Computed values

| crystal | space group | system | functional | remark | result | measured |
|---|---|---|---|---|---|---|
| GaNbO4 (gallium orthoniobate) | C2/m | - | HSE06+BSE | - | binding energy E_b of the lowest-energy direct exciton 1.021 eV; energy of the first bright exciton 4.754 eV; refractive index at λ = 589 nm from the Bethe–Salpeter equation 2.147 | - |
| CaFe2P4O14 | P-1 | - | r2SCAN+U | - | root mean square displacement (RMSD) of Ca along the crystallographic a axis at 298 K 0.143 angstrom; rms displacement u_rms of Ca along [010] at T = 298 K 0.089 angstrom; Ca c-axis RMS displacement at 298 K 0.118 angstrom; root mean square displacement (RMSD) of Fe along the crystallographic a axis at 298 K 0.073 angstrom; rms displacement u_rms of Fe along [010] at T = 298 K 0.073 angstrom; Fe c-axis RMS displacement at 298 K 0.076 angstrom | - |
| Y3Ni4In2 | C2/m | - | r²SCAN | - | free-carrier plasma energy without interband screening 3.45 eV; minimum Drude plasma frequency over polarization directions 2.56 eV; energy of the lowest-lying plasmon 12.89 eV; localized surface plasmon resonance quality factor −ε_1/ε_2 at 633 nm 0.17; solar absorptance of an opaque sample 40 %; visible light transmission (VLT) through a 10 nm film 28 % | - |
| Co22B6Sb | Fm-3m | 121Sb Mössbauer spectrum | r²SCAN | - | Sb Mössbauer shift δ (w.r.t. InSb) 3.87 mm/s; eQV_zz(Sb) 0.00 mm/s | - |
| CoPbF4 | C2/m | - | LAK | doubtful: it includes the strain energy of another functional's geometry | formation enthalpy -2.6 eV per atom | - |
| Al4InPAs4 | R3m | +3% biaxial strain in the (0001) plane | PET-OMat-S+D3(BJ) (machine-learned potential) | - | directionally averaged lattice thermal conductivity κ_L at 300 K 18.58 W m-1 K-1; lattice thermal conductivity κ_⊥ (normal to c) at 300 K 23.84 W m-1 K-1; lattice thermal conductivity (κ_xx + κ_yy + κ_zz)/3 at 300 K with one isotope per element 18.59 W m-1 K-1 | - |
| α-cuprous tetrachloroaluminate | - | - | r²SCAN | - | atomic volume 25 Å3/atom | CuAlCl4 (Pna21): volume = 25.06 Å³/atom (293 K, diffraction) |
| Pd4Hf2ScGe4 | Immm | - | r²SCAN | - | imaginary part of the dielectric constant due to interband transitions at 0.5 eV 37; imaginary part of the dielectric constant due to interband transitions at 0.75 eV 22; imaginary part of the dielectric constant due to interband transitions at 1 eV 19; imaginary part of the dielectric constant due to interband transitions at 1.25 eV 21; imaginary part of the dielectric constant due to interband transitions at 1.5 eV 22; imaginary part of the dielectric constant due to interband transitions at 2 eV 20 | - |
| ordered HgSe0.25S0.75 | Pmn2_1 | - | r2SCAN+rVV10 | may be too low, without LO-TO splitting | highest lattice vibrational frequency 282 cm⁻¹ | - |
| La3Fe | P-1 | - | r²SCAN | - | electric field gradient (EFG) V_zz at iron nuclei -10.5 ×10²¹ V/m²; EFG asymmetry (Fe) 0.40 | - |
| C8H12N2O3 | P2_1 | - | r2SCAN+rVV10 | - | 2p orbital population per N atom (occupied states) 3.6; N 2p-band center vs. VBM (occupied states) -5.09 eV | - |
| Zn4CdSeTe4 | Imm2 | - | MACE-MPA-0 (machine-learned potential) | - | formation enthalpy -0.5 eV per atom | - |
| RbNaRuO4 | P21/m | - | r²SCAN | - | calculated bandgap energy 1.3 eV | - |
| ordered GaAs0.75Sb0.25 | I-42m | neutral gallium-on-arsenic antisite (site 1 of 2), 40-atom cell | HSE | - | calculated max. energy gap near E_F 0.615 eV; calculated energy separation between the highest filled and lowest empty states 0.000 eV | GaAs0.75Sb0.25 (alloy, F-43m): band gap = 1.08 eV (film, 300 K, photoemission) |
| Ni3Ti-type Pt3Hf | - | negative charge carriers (e⁻) | r2SCAN with spin–orbit coupling | The undoped crystal's own electrons and holes change the coefficient by 10 μV/K or more up to 10²¹ per cm³ at 300 K, up to 10²¹ at 600 K and up to 10²¹ at 900 K, and the second set's often at heavier doping and lower temperature too. Those values hang on the overlap, and on giving electrons and holes the same relaxation time. HSE06 gives these bands no gap | maximum S²σ/τ at 300 K 0.46 ×10¹⁰ W/(m K² s); maximum S²σ/τ at 600 K 1.4 ×10¹⁰ W/(m K² s); maximum S²σ/τ at 900 K 1.8 ×10¹⁰ W/(m K² s) | - |
| Al5AgCu4 | P4/mmm | - | PET-OMat-S (machine-learned potential) | - | VRH shear modulus G 24.54 GPa; isotropic Young's modulus in the Voigt–Reuss–Hill (VRH) scheme 68.35 GPa; elastic constant C11 143.9 GPa; elastic constant C12 92.08 GPa; elastic constant C13 96.73 GPa; elastic constant C33 109.1 GPa | - |
| Mn2Cr3 | I4/mmm | - | r2SCAN+rVV10 | - | largest atomic magnetic moment 3.62 Bohr magnetons; volume magnetization μ_0M 0.00 T; absolute DOS spin polarization at E_F 0.00 % | - |
| CaTl3Rb3Cl8 | R-3m | - | r2SCAN+rVV10 | - | effective mass of electrons 0.74 m₀ | - |
| melt-quenched amorphous In0.52Sn0.28Zn0.2O1.54 | - | - | r2SCAN+rVV10 | a learned potential made the glass | Cahill minimum lattice thermal conductivity at 300 K 0.92 W m-1 K-1; Cahill-Pohl minimum thermal conductivity at high temperature 1.0 W m-1 K-1; compressional wave velocity 5.06 km s⁻¹; transverse elastic wave velocity 2.56 km s⁻¹ | - |
| Rh4Mg3Si | I4/mmm | - | r²SCAN | - | Bader partial charge averaged over Mg sites 1.59 e; Bader partial charge averaged over Rh sites -1.32 e; Bader partial charge averaged over Si sites 0.51 e | - |
| TmNdCs2Se4 | P2/m | - | r2SCAN+rVV10 shifted to the HSE06 gap | - | long-wavelength limit of the optical refractive index n_∞ 2.29; electronic contribution to the dielectric constant 5.25; n(589 nm) 2.45; birefringence in the long-wavelength limit 0.083; birefringence at a wavelength of 589 nm 0.118; lowest photon energy with direct absorption coefficient α_dir ≥ 1 μm⁻¹ 3.08 eV | - |
| VGa2PO8 | P-4 | 2 + 2 superlattice | DSH | - | calculated bandgap energy 8.1 eV | - |
| Zn3Ga7 | C2/m | - | r²SCAN | - | closest Zn–Ga contact distance 2.79 angstrom; nearest-neighbour spacing d(Ga–Ga) 2.82 angstrom | - |
| scandium orthoaluminate perovskite | Pnma | at 300 K | r²SCAN | - | percentage ratio of third-order to harmonic forces under classical thermal sampling 12; percentage of the inverse lifetime of heat-carrying phonons due to four-phonon collisions 7; percent of lattice heat conduction due to interband phonon tunneling 6 | - |
| BaTiGeO5 | C2/c | electrons | r2SCAN with spin–orbit coupling | - | Seebeck coefficient (1e+18 cm⁻³ doping, 900 K) -768 μV K⁻¹; Seebeck coefficient (1e+19 cm⁻³ doping, 900 K) -570 μV K⁻¹; Seebeck coefficient (1e+20 cm⁻³ doping, 900 K) -373 μV K⁻¹; Seebeck coefficient (1e+21 cm⁻³ doping, 900 K) -186 μV K⁻¹ | - |
| C12H12N4NiO4 | Fddd | - | r2SCAN+rVV10 | - | electric field gradient (EFG) V_zz at nickel nuclei -7.60 ×10²¹ V/m²; EFG asymmetry (Ni) 0.06; abs(C_Q) for Ni 29.8 MHz; highest ν_NQR(Ni) 14.9 MHz; electric field gradient (EFG) V_zz at oxygen nuclei -10.5 ×10²¹ V/m²; EFG asymmetry (O) 0.71 | - |
| CaY2Zn6 | P6/mmm | - | r²SCAN | - | R(450 nm) 39 %; R(550 nm) 62 %; R(633 nm) 68 %; R(650 nm) 70 % | - |
| Rh2O3(II)-type diindium trioxide | - | +1.2% shear strain between [001] and [010] | TPSS | - | effective mass of electrons 0.14 m₀ | unstrained In2O3 (cubic, Ia-3): electron mass = 0.3 m_e |
| In2HfI6 | R-3 | - | r2SCAN+rVV10 | - | E_above_hull 12 meV per atom; cohesive energy per atom 3.11 eV per atom; density 5.42 g/cc; ΔE_f with SOC -0.793 eV per atom | - |
| VPd3Te4 | R3m | - | r2SCAN+rVV10 | - | density of states at the Fermi level with spin-orbit coupling 0.44 per eV per atom | - |
| SbTeSe | C2/m | - | HSE12s | - | calculated bandgap energy 0.5 eV | - |
| Al2Cd15Ca2Si6O32 | P-1 | neutral cadmium vacancy defect, Cd-rich | r²SCAN | - | E_form 2.9 eV | - |